First-principles data

HSE06 predicts that Sr2LaMn2O7 (I4/mmm, tetragonal) has a maximum absolute local magnetic moment on Mn (atomic-sphere integration) of 3.06 μB. As measured, it has an ordered moment of 2.63 μB (bilayer Ruddlesden-Popper, tetragonal, type-A AFM, for Mn, 20 K, single crystal neutron diffraction).

HSE06 gives BeNiPdO4 (Imma, orthorhombic) a maximum absolute local magnetic moment on Ni (atomic-sphere integration) of 1.70 μB.

HSE06 gives NaCrU2O8 (Cmmm, orthorhombic) a maximum absolute local magnetic moment on Cr (atomic-sphere integration) of 2.49 μB.

HSE06 predicts that LaMoO4 (P4/nbm, tetragonal) has a maximum absolute local magnetic moment on Mo (atomic-sphere integration) of 0.47 μB.

HSE06 gives AgF3 (Im-3, cubic) a maximum absolute local magnetic moment on Ag (atomic-sphere integration) of 0.88 μB.

HSE06 predicts that TlCu2TeCl8 (P-1, triclinic) has a maximum absolute local magnetic moment on Cu (atomic-sphere integration) of 0.34 μB and a maximum absolute local magnetic moment on Cl (atomic-sphere integration) of 0.11 μB.

HSE06 predicts that MgNiN (P4/mmm) has a maximum absolute local magnetic moment on Ni (atomic-sphere integration) of 0.80 μB and a maximum absolute local magnetic moment on N (atomic-sphere integration) of 0.15 μB.

HSE06 gives Bi6FeTi4O18 (Fmm2) a maximum absolute local magnetic moment on Fe (atomic-sphere integration) of 3.29 μB.

HSE06 gives MnPaTiO6 (C2/c, monoclinic) a maximum absolute local magnetic moment on Mn (atomic-sphere integration) of 3.39 μB.

HSE06 predicts that AgCoF5 (C2/c, monoclinic) has a maximum absolute local magnetic moment on Co (atomic-sphere integration) of 3.15 μB and a maximum absolute local magnetic moment on Ag (atomic-sphere integration) of 0.62 μB.

HSE06 predicts that BiCoF5 (C2/c) has a maximum absolute local magnetic moment on Co (atomic-sphere integration) of 2.63 μB.

HSE06 gives La2Nb2O5S2 (I4/mmm, tetragonal) a maximum absolute local magnetic moment on Nb (atomic-sphere integration) of 0.34 μB and a maximum absolute local magnetic moment on O (atomic-sphere integration) of 0.10 μB.

HSE06 gives Tl2NiCl2F2 (C2/m) a maximum absolute local magnetic moment on Ni (atomic-sphere integration) of 1.68 μB.

HSE06 gives Rb3K2IrO6 (C2/m) a maximum absolute local magnetic moment on Ir (atomic-sphere integration) of 0.81 μB and a maximum absolute local magnetic moment on O (atomic-sphere integration) of 0.26 μB.

HSE06 predicts that CsTlMn2Cl6 (C2/c, monoclinic) has a maximum absolute local magnetic moment on Mn (atomic-sphere integration) of 4.32 μB.

HSE06 predicts that K2VBr2F4 (Fmmm, orthorhombic) has a maximum absolute local magnetic moment on V (atomic-sphere integration) of 0.78 μB.

HSE06 gives NaBa3Tc2O9 (P-3m1, trigonal) a maximum absolute local magnetic moment on Tc (atomic-sphere integration) of 0.85 μB and a maximum absolute local magnetic moment on O (atomic-sphere integration) of 0.13 μB.

HSE06 gives RbCaMnBr5 (C2/c) a maximum absolute local magnetic moment on Mn (atomic-sphere integration) of 4.44 μB.

HSE06 predicts that YFeF6 (R-3, rhombohedral) has a maximum absolute local magnetic moment on Fe (atomic-sphere integration) of 4.15 μB.

HSE06 predicts that NaAg2TeCl8 (P2/m, monoclinic) has a maximum absolute local magnetic moment on Ag (atomic-sphere integration) of 0.21 μB and a maximum absolute local magnetic moment on Cl (atomic-sphere integration) of 0.17 μB.

HSE06 gives MnGaBr2F (P4/mmm, tetragonal) a maximum absolute local magnetic moment on Mn (atomic-sphere integration) of 4.06 μB.

HSE06 gives UPuO4 (R-3m) a maximum absolute local magnetic moment on Pu (atomic-sphere integration) of 3.75 μB and a maximum absolute local magnetic moment on U (atomic-sphere integration) of 1.67 μB.

HSE06 gives Ca3TcO6 (R-3, rhombohedral) a maximum absolute local magnetic moment on Tc (atomic-sphere integration) of 0.55 μB.

HSE06 predicts that Mn4O(PO4)2 (P2_1/c, monoclinic) has a maximum absolute local magnetic moment on Mn (atomic-sphere integration) of 4.22 μB.

HSE06 gives Cu2PtO4 (C2/m, monoclinic) a maximum absolute local magnetic moment on Cu (atomic-sphere integration) of 0.71 μB and a maximum absolute local magnetic moment on O (atomic-sphere integration) of 0.16 μB.

HSE06 predicts that BaDyCo4O7 (Cmc2_1, orthorhombic) (remark: 4f moments left out) has a maximum absolute local magnetic moment on Co (atomic-sphere integration) of 2.86 μB and a maximum absolute local magnetic moment on O (atomic-sphere integration) of 0.14 μB.

HSE06 predicts that Ba2SrBiO6 (P21/c) has a maximum absolute local magnetic moment on O (atomic-sphere integration) of 0.26 μB.

HSE06 predicts that Fe3B7O13I (F-43c) has a maximum absolute local magnetic moment on Fe (atomic-sphere integration) of 3.45 μB.

HSE06 gives Li3Mn2Br8 (C2/m) a maximum absolute local magnetic moment on Mn (atomic-sphere integration) of 4.26 μB.

HSE06 predicts that wolframite-type MnReO4 has a maximum absolute local magnetic moment on Mn (atomic-sphere integration) of 4.12 μB and a maximum absolute local magnetic moment on Re (atomic-sphere integration) of 0.36 μB.

HSE06 gives pyroxene CaMnGe2O6 a maximum absolute local magnetic moment on Mn (atomic-sphere integration) of 4.22 μB. As measured, it has an ordered moment of 4.1 μB (for Mn, 1.4 K).

HSE06 predicts that Co3W(PO4)6 (P1, triclinic) has a maximum absolute local magnetic moment on Co (atomic-sphere integration) of 3.18 μB and a maximum absolute local magnetic moment on O (atomic-sphere integration) of 0.40 μB.